TiV2WO10 [Pc] by r²SCAN => cell volume per atom 15.4 Å^3/atom
cubic MoLiO2 [Fd-3m] by r2SCAN+U => cell volume per atom 10.2 Å^3/atom
Cd4TeS3 [P3m1] by r²SCAN => cell volume per atom 27.6 Å^3/atom
tetragonal Pt8Fe [I4/mmm] by GGA-PBEsol => cell volume per atom 14.7 Å^3/atom
orthorhombic chromium hexacarbonyl (CrC6O6) [Pnma] by HSE06+D3 (remark: D3 may have made this false) => cell volume per atom 15.1 Å^3/atom [measured: volume 14.88 Å³/atom (11 K, diffraction)]
tetragonal Pt5Ni4 [I4/mmm] by r²SCAN => cell volume per atom 13.6 Å^3/atom
Sc3IrAl3Si2 [P-62m] by r²SCAN => cell volume per atom 17.1 Å^3/atom
tetragonal NiCoZr2Sb2 [P-4m2] by optB88-vdW => cell volume per atom 19.1 Å^3/atom
tetragonal AlZn15Ag4 [P4/mmm] by r²SCAN => cell volume per atom 14.8 Å^3/atom
tetragonal BiInPt2Zr2 [I-42d] by r²SCAN => cell volume per atom 22.3 Å^3/atom
Ba2TeH2 [I4/mmm] by r²SCAN => cell volume per atom 27.0 Å^3/atom
orthorhombic chromium tetraboride (CrB4) [Immm], +1.6% equibiaxial strain in (001) by GGA-PBEsol => cell volume per atom 7.5 Å^3/atom [measured: unstrained CrB4 (Immm): volume 7.48 Å³/atom (293 K, diffraction)]